When unstrained InSe (rhombohedral, R3m) is measured, the density is 5.59 g/cm³. HSE06+D3 gives InSe in C2/m (-1.5% (100) biaxial strain) a lattice constant a of 11.60 Å, a lattice constant b of 4.012 Å, a lattice constant c of 5.032 Å, a density of 5.855 g/cm³, a mean distance to the nearest neighbour of 2.656 Å and a shortest distance from In to its first shell of neighbours of 2.656 Å.
As measured, GaNb4S8 (F-43m) has a = 9.987 Å (50 K, diffraction). HSE06+D3 gives GaNb₄S₈ in F4̄3m a lattice constant a of 9.827 Å.
DFT (r2SCAN) gives Ba₂Au₃Al₄As in P4̄m2 a lattice constant a of 4.651 Å, a lattice constant c of 10.51 Å, a density of 7.659 g/cm³, a mean distance to the nearest neighbour of 2.819 Å and a mean distance from Ba to its 18 nearest neighbours of 3.572 Å.
Experiment gives BiO(IO3) (Pca21) a = 5.658, b = 11.039, c = 5.748 Å (296 K, diffraction, on the paper's own axes). r²SCAN+D3 predicts that BiO(IO3) in Pca21 has a lattice constant a of 5.630 Å, a lattice constant b of 11.047 Å and a lattice constant c of 5.711 Å.
DFT (r2SCAN) predicts that Al substituting for Mg in MgAgCl3 in P-31m (1 in 6) has a lattice constant a of 6.588 Å, a lattice constant c of 6.188 Å, a mean distance from the doped site to its 6 nearest neighbours of 2.352 Å and a change in volume per atom of 1.124 %.